{"formula": "monoclinic TaInO2", "sg": "Pm, #6", "xc": "DFT-r2SCAN", "D_calc [g cm⁻³]": 7.88, "decomposition energy (negative if stable) [meV/atom]": 56, "cohesive energy (E_coh) [eV/atom]": 6.12, "N(EF) [per eV per atom]": 0.18}
{"formula": "cubic ScRbCs2F6", "sg": "Fm-3m, #225", "case": "on the lattice of Cs2RbAlF6", "xc": "GW (G0W0 from r2SCAN)", "calculated lowest direct band-gap energy E_dir [eV]": 10.81}
{"formula": "rhombohedral BiLa6S7", "sg": "R3, #146", "xc": "Meep, on r2SCAN", "dense-line contrast of the mask [%]": 96.5, "reticle-induced offset in best focus between two pitches [nm]": 5.9}
{"formula": "Ag8Cd4CoSn3Se12S4", "sg": "Cm", "xc": "r2SCAN+rVV10", "net spin moment [Bohr magnetons per atom]": 0.03}
{"formula": "monoclinic RhSi (10-2) surface", "sg": "P2_1/c, #14", "case": "top layer Si, then Rh", "xc": "DFT-r2SCAN", "E_surf [J m-2]": 1.46}
{"formula": "Mg4Rh2Ag", "sg": "R-3m", "xc": "DFT-r2SCAN", "free-carrier plasma energy without interband screening [eV]": 5.01, "lowest unscreened intraband plasma energy over electric-field directions [eV]": 4.59, "lowest plasmon energy [eV]": 11.44, "localised surface plasmon Q factor (−ε1/ε2) for 633 nm light": 0.75, "solar absorptance of an opaque sample [%]": 32, "daylight transmittance of a 10 nm film [%]": 31}
{"formula": "BiAlSeCl4", "sg": "I-4", "xc": "r2SCAN+rVV10", "elastic shear modulus [GPa]": 8.0, "Young's modulus [GPa]": 20.9, "Poisson ratio": 0.31, "D_calc [g cm⁻³]": 3.82, "bulk modulus B [GPa]": 17.9, "A^U": 0.50}
{"formula": "thortveitite (Sc2Si2O7)", "sg": "C2/m, #12", "case": "missing Si atom", "xc": "DFT-HSE06", "remark": "further charges may be stable", "E(2+/+) - E_VBM [eV]": 1.64, "E_CBM - E(2+/+) [eV]": 4.75, "E(+/0) - E_VBM [eV]": 2.20, "E_CBM - E(+/0) [eV]": 4.18, "E(0/2-) - E_VBM [eV]": 3.23, "E_CBM - E(0/2-) [eV]": 3.16}
{"formula": "orthorhombic Pt2HfSc3", "sg": "Pmc2_1, #26", "xc": "DFT-r2SCAN", "imaginary dielectric function ε2 (interband only) at 3 eV": 9.9, "imaginary dielectric function ε2 (interband only) at 5 eV": 11}
{"formula": "tetragonal Mg2SmH7", "sg": "P4_12_12, #92", "xc": "DFT-r2SCAN", "Frohlich constant for electrons": 1.83, "electron polaron binding energy Ep [meV]": 224, "valence-band Fröhlich constant": 1.53, "hole-polaron binding energy Eb [meV]": 188, "mean energy of the longitudinal polar phonons [meV]": 119}
{"formula": "3R-AlCuO2", "case": "+1% uniaxial strain along [0001]", "experimental value": "unstrained AlCuO2 (delafossite 3R, R-3m): hole mass = 0.9 m_e (single crystal, in the basal plane, 300 K, ARPES)", "xc": "mTASK", "remark": "doubtful", "directionally averaged hole effective mass (harmonic mean) [m_0]": 1.921}
{"formula": "K2TiF6", "sg": "P-3m1", "xc": "DFT-r2SCAN", "highest polar longitudinal optical phonon frequency [cm⁻¹]": 678}